[evGW0@r2SCAN] Cd2HgZnS4 (space group R3m), +3% uniaxial strain along [1-100], other dimensions held: calculated smallest direct gap = 1.457 eV
[r²SCAN] AgInI4 (space group I-4), at 3 GPa: calculated smallest direct gap = 1.986 eV
[GLLB-SC] BeCuGaSe3 (space group Cc), +0.5% biaxial strain in the (001) plane: calculated smallest direct gap = 2.049 eV
[HSE06] trilithium tantalate (Li3TaO4) (space group C2/m): calculated smallest direct gap = 3.881 eV [measured: Li3TaO4 (alloy, Fm-3m): smallest direct gap 4.95 eV (diffuse reflectance)]
[r2SCAN+rVV10] Cd2ZnSe3 (space group P3m1): calculated smallest direct gap = 1.099 eV [measured: Cd2ZnSe3 (alloy, P63mc): band gap 1.99 eV (295 K, photoluminescence)]
[HSE06] Ge5Si3 (space group Cm), (010)-plane biaxial strain: -2%: calculated smallest direct gap = 1.141 eV, elastic strain energy = 10.78 meV per atom, average in-plane stress (tensile positive) = -4.061 GPa
[HSE06] In2AlGaSe6 (space group P1), +0.75% axial strain in the [001] direction: calculated smallest direct gap = 2.006 eV
[DD-RSH-CAM] CaPbHgO2Cl2 (space group Cm): calculated smallest direct gap = 4.905 eV
[r2SCANh+SOC] LaAg5F8 (space group I-4m2): calculated smallest direct gap = 2.371 eV
[r²SCAN] Na2AuH5 (space group I4mm): calculated smallest direct gap = 2.155 eV
[PBEsol0] Ca4Cu4TeSSe4 (space group P-1): calculated smallest direct gap = 2.624 eV
[DD-r2SCANH] Sr4SeS2Te (space group Pmmm): calculated smallest direct gap = 3.617 eV
[GW (G0W0@HSE06)] AlVO4 (space group C2/m): calculated smallest direct gap = 4.864 eV
[HISS] SiO2 (space group P21/c): calculated smallest direct gap = 8.566 eV [measured: SiO2 (P42/mnm): optical gap 8.75 eV (single crystal, 290 K, optical absorption threshold)]
[SCAN+rVV10] F (space group Cmce): calculated smallest direct gap = 4.159 eV
[optB88-vdW] K2PdO2 (space group Immm): calculated smallest direct gap = 1.562 eV